Simulation summary

Crystal & Space group & Case & Functional & Remark & Result & experiment \\
\hline
AlTaO$_4$ & C2/m & temperature: 300 & HSE06 & - & lattice thermal conductivity along the most conductive direction at room temperature from the Boltzmann transport equation with HSE06 23.11 W m⁻¹ K⁻¹; mean phonon thermal conductivity κ$_{ph}$ at room temperature for isotopically pure material (Boltzmann transport, HSE06) 17.63 W m⁻¹ K⁻¹; four-phonon scattering fraction for heat-carrying phonons at room temperature (BTE, HSE06) 3.1 %; Λ$_{50}$ at room temperature (phonon BTE, HSE06) 102.6 nm; phonon thermal conductivity along a at room temperature from the BTE with HSE06 force constants 14.63 W m⁻¹ K⁻¹; κ$_L$ along b at room temperature (BTE, HSE06) 23.11 W m⁻¹ K⁻¹ & thermal conductivity 3.9 W/(m K) (polycrystal, 94.5% dense, 298 K, laser flash with DSC heat capacity) \\
Y$_2$ZrIr$_4$Ge$_3$ & P-4m2 & - & r²SCAN & - & Y 4d PDOS at E$_F$ (states/eV/Y atom) 0.48; Zr 4d PDOS at E$_F$ (states/eV/Zr atom) 0.60; Ir 5d PDOS at E$_F$ (states/eV/Ir atom) 0.30; Ge 4s PDOS at E$_F$ (states/eV/Ge atom) 0.033; Ge 4p PDOS at E$_F$ (states/eV/Ge atom) 0.27 & - \\
SrThBr$_6$ homobilayer & - & - & r2SCAN+rVV10 & - & interfacial work of separation 0.440 J/m²; in-plane interlayer spring constant per unit area (k$_∥$) 57.6 GPa/nm; interlayer gap d$_{gap}$ (nucleus to nucleus) 1.20 angstrom & - \\
Ni7O8 & Fm-3m & - & r2SCAN+U & - & largest site-resolved magnetic moment 1.66 μ_B; μ$_{0M}$ 0.00 T; FM stabilisation energy against the most favourable competing order -107 meV per magnetic atom & - \\
VIr$_2$Zn & P4/mmm & - & r²SCAN & - & CIELAB lightness L* 81; a* coordinate in CIELAB color space 3; colour coordinate b* 3; chroma in the CIE L*a*b* colour space 4 & - \\
CsBaAsSe4 & P21/m & - & r2SCAN+rVV10 shifted to the HSE06 gap & - & refractive index at 50° from [001] at a wavelength of 589 nm 2.37; refractive index n at 30° from [100] (λ = 589 nm) 2.49; refractive index along the b axis at 589 nm 2.75 & - \\
LaBiO$_3$ & C2/c & - & r²SCAN & - & distance to the convex hull 89 meV atom⁻¹; E$_{coh}$ 5.40 eV per atom; theoretical density 6.83 g/cc; formation energy E$_f$ calculated with spin–orbit coupling (SOC) -2.374 eV per atom & - \\
PdF4 & Fdd2 & - & r2SCAN+SOC & - & V/N 12.5 Å^3/atom & volume 12.57 Å³/atom (diffraction) \\
SrCu2Se2 & P-3m1 & - & r²SCAN & - & distance to the convex hull 68 meV atom⁻¹; E$_{coh}$ 3.91 eV per atom; theoretical density 5.88 g/cc & - \\
C$_8$H$_{10}$FNO$_4$ & C2 & - & r2SCAN+rVV10 & - & n(C 2p) per atom summed over filled states 2.5; C 2p-band center vs. VBM (occupied states) -4.77 eV; n(H 1s) per atom summed over filled states 0.6; H 1s-band center vs. VBM (occupied states) -5.88 eV; n(O 2p) per atom summed over filled states 4.7; O 2p-band center vs. VBM (occupied states) -3.06 eV & - \\
Cu$_2$Sc$_2$O$_5$ & Pna2$_1$ & - & r²SCAN & - & specific heat c$_v$ at 298 K 0.592 J/(g K) & - \\
Xe & P6$_3$/mmc & - & HSE06+BSE & - & lowest direct exciton binding energy 1.591 eV; spectral position of the lowest-energy bright exciton 5.789 eV; lowest photon energy hν with α ≥ 10 μm⁻¹ 5.566 eV; optical reflectivity at a wavelength of 589 nm 5.367 %; real refractive index (589 nm) 1.603 & Xe (solid, Fm-3m): exciton binding energy 1.02 eV (depends on the exciton model applied), refractive index 1.49 (at 488 nm, 60 K) \\
ScHf$_4$Co$_5$ & P4/mmm & - & r²SCAN & - & plasma frequency ω$_p$ 3.93 eV; rms Fermi velocity ⟨v_F²⟩^(1/2) 5.11 ×10⁵ m/s; ρ·λ 17.0 ×10⁻¹⁶ Ω m²; lowest Drude plasma frequency 3.77 eV; plasma frequency along the direction where it is highest 4.01 eV; electrical resistivity times electron mean free path (ρ·λ) for transport along the best axis 15.9 ×10⁻¹⁶ Ω m² & - \\
Ga4SnSb2Se & I-42m & Si on Ga's site & HSE06 & further charges may be stable & ε(0/+) − E$_v$ 0.67 eV; E$_c$ − ε(0/+) 0.00 eV & - \\
Li2AgMnBr6 & P1 & - & HSE06 & - & maximum absolute local magnetic moment on Mn (atomic-sphere integration) 4.39 μ_B; maximum absolute local magnetic moment on Ag (atomic-sphere integration) 0.23 μ_B & - \\
TiCuSn$_4$ & P4/mcc & - & r²SCAN & - & V/N 21.2 Å^3/atom & - \\
brownmillerite Sr$_2$MnGaO$_5$ & - & at 600 K & r2SCAN+U & - & κ$_{ph}$ 2.1 W m⁻¹ K⁻¹; lattice thermal conductivity without isotope scattering 2.1 W m⁻¹ K⁻¹; κ$_L$ at 100 nm grain size 1.8 W m⁻¹ K⁻¹; lattice heat diffusivity 0.72 mm²/s; isochoric heat capacity Cv 2.92 MJ/(m³ K); heat-capacity-weighted anharmonic phonon linewidth as a percentage of frequency 6.3 & - \\
ordered Hg$_{0.5}$Zn$_{0.5}$S & Pmn2$_1$ & point defect S$_{i}$ & r2SCAN with HSE06 band edges & - & zero-phonon line (ZPL) for electron capture at q = +1 1.03 eV; Franck–Condon shift for electron capture at charge +1 0.39 eV; mean phonon energy E$_{ph}$ for capture of an electron by the +1 charge state 33 meV; classical ΔE$_b$ for nonradiative electron capture at charge +1 0.26 eV; emission peak energy for radiative electron capture in charge state +1 0.64 eV; luminescence band width at room temperature for capture of an electron by the defect with charge +1 0.36 eV & - \\
NiSb$_3$ & Im-3 & - & PBEsol + spin-orbit coupling & - & root-mean-square Fermi velocity 0.44 ×10⁶ m/s; ω$_{log}$ 12 meV; Allen–Dynes root-mean-square phonon frequency ω$_2$ 14 meV; λ⟨(ħω)²⟩ 91 meV²; energy below which phonons contribute 50% of the EPC constant λ 12 meV; maximum phonon energy 29 meV & - \\
Lu$_3$AlO$_6$ & R-3 & - & HSE06 & - & computed minimum direct band gap 6.31 eV; computed energy gap including spin-orbit interaction 6.11 eV; computed E$_g$^dir (with SOC) 6.27 eV & - \\
YAu$_8$Al$_2$ & C2/m & - & r²SCAN & - & elastic constant C$_{11}$ 179 GPa; elastic constant C$_{12}$ 124 GPa; elastic constant C$_{13}$ 82.5 GPa; elastic constant C$_{22}$ 187 GPa; elastic constant C$_{23}$ 115 GPa; elastic constant C$_{33}$ 141 GPa & - \\
Ti3AsN2 & P63/mmc & - & r²SCAN & - & interband ε$_2$ at 0.5 eV 73; interband ε$_2$ at 0.75 eV 56; interband ε$_2$ at 1 eV 58; interband ε$_2$ at 1.25 eV 46; interband ε$_2$ at 1.5 eV 33; interband ε$_2$ at 2 eV 17 & - \\
Rb$_2$TiOs$_3$O$_{12}$ & C2 & - & r²SCAN & - & conduction-band effective mass 1.90 m0 & - \\
CsYbGaS3 & Cmcm & - & r2SCAN+rVV10 & - & mean Bader charge on cesium atoms 0.82 e; mean Bader charge on ytterbium atoms 1.61 e; mean Bader charge on gallium atoms 1.14 e; mean Bader charge on sulfur atoms -1.19 e & - \\